Simulation summary

Within r²SCAN+D3, β-NaBH4 [P42/nmc] is found to have a volume of 8.6 Å³ per atom.
rhombohedral Nb2GaC [R-3m] was studied in PET-MAD-S 1.6 (machine-learned potential), where its volume equals 14.5 Å³ per atom.
Within r²SCAN+rVV10, triclinic YPTeS3 [P-1] is found to have a volume of 26.7 Å³ per atom.
triclinic HfGeBr4Cl2 [P1] was studied in DFT-r2SCAN, where its volume equals 31.9 Å³ per atom.
hexagonal Pt3Zn5Sn2 [P63mc] was studied in DFT-r2SCAN, where its volume equals 17.2 Å³ per atom.
rhombohedral NiPd2Sn4 [R-3m] was studied in DFT-r2SCAN, where its volume equals 20.2 Å³ per atom.
Within DFT-r2SCAN, cubic TaNiGa [F-43m] (biaxial ε_∥ = +2%, (001) plane) is found to have a volume of 15.8 Å³ per atom.
Within DFT-r2SCAN, cubic Cu2HfIn [Fm-3m] is found to have a volume of 16.0 Å³ per atom.
Within DFT-r2SCAN, RuCo2IrRh2Al6 [Pmm2] (Pmm2 order with 17% unlike pairs) is found to have a volume of 12.7 Å³ per atom.
monoclinic MgFeF5 [C2/c] was studied in r²SCAN+U, where its volume equals 12.3 Å³ per atom.
Within DFT-PBEsol, orthorhombic Cd2Zn3S2Se3 [Imm2] (biaxial ε_∥ = +1%, (001) plane) is found to have a volume of 23.3 Å³ per atom.
monoclinic Ba3HfZr2P6 [C2/m] was studied in vdW-DF3-opt1, where its volume equals 24.1 Å³ per atom.
rhombohedral Ga3AlAs3N [R3m] was studied in PET-MAD-S 1.6 (machine-learned potential), where its volume equals 19.7 Å³ per atom.
Within DFT-r2SCAN, cubic RuNiPt2 [Fm-3m] (remark: doubtful) is found to have a volume of 14.2 Å³ per atom.
orthorhombic CaScIn [Pnma] was studied in DFT-r2SCAN, where its volume equals 28.1 Å³ per atom.
orthorhombic Ca6Zn5Sn [Immm] was studied in r²SCAN+D3(BJ), where its volume equals 24.4 Å³ per atom.
Within PET-OMat-S (machine-learned potential), half-Heusler ScPdSb [F-43m] (+1% biaxial strain in the (001) plane) is found to have a volume of 21.9 Å³ per atom.
Within DFT-HSE06, weberite-type La3NbO7 [Pnma] is found to have a volume of 15.1 Å³ per atom. In the lab, La3NbO7 (Pnma) shows a volume of 14.94 Å³/atom (diffraction).
rhombohedral PbTiO3 [R3c] was studied in PET-OMAD-S (machine-learned potential), where its volume equals 12.3 Å³ per atom. When PbTiO3 (P4mm) is measured, the volume is 12.67 Å³/atom (158 K, diffraction).
Within DFT-r2SCAN, cubic CaScAuSn [F-43m] is found to have a volume of 23.2 Å³ per atom.
rock-salt GaN (+2% strain applied along the [001] axis) was studied in DFT-PBEsol, where its volume equals 9.5 Å³ per atom. Experiment gives unstrained GaN (P63mc) a volume of 11.52 Å³/atom (diffraction).
Within N12, cubic GaNbO4 [F-43m] is found to have a volume of 24.5 Å³ per atom. Measurements on GaNbO4 (C2) find a volume of 12.59 Å³/atom (diffraction).
Within DFT-PBEsol, Ga4Al3As7 [R3m] is found to have a volume of 22.7 Å³ per atom.
trigonal Sr3NiAs2O9 [P-3m1] was studied in MACE-MPA-0 (machine-learned potential), where its volume equals 11.9 Å³ per atom.
Ge5Si7C4 [Pm] (at 15 GPa) was studied in DFT-PBEsol, where its volume equals 13.8 Å³ per atom.
trigonal Th2PON [P3m1] was studied in DFT-r2SCAN, where its volume equals 19.4 Å³ per atom.
MgSnSe2 [P-6m2] was studied in DFT (LDA), where its volume equals 27.8 Å³ per atom.
CdZn2S3 [I-4m2] was studied in DFT-r2SCAN, where its volume equals 21.4 Å³ per atom.
rutile SnO2 (biaxial ε_∥ = -1.5%, (100) plane) was studied in MACE-MPA-0 (machine-learned potential), where its volume equals 12.4 Å³ per atom. As measured, unstrained SnO2 (P42/mnm) has a volume of 11.92 Å³/atom (diffraction).
Within revPBE+D3, KTP-type KTiO(AsO4) is found to have a volume of 14.7 Å³ per atom. As measured, it has a volume of 14.43 Å³/atom (293 K, diffraction).
Within DFT-r2SCAN, tetragonal LaRhAuSi2 [I-4m2] is found to have a volume of 18.5 Å³ per atom.
Within DFT-r2SCAN, K2Mg[B6O7(OH)6]2·4H2O [P-1] is found to have a volume of 9.1 Å³ per atom.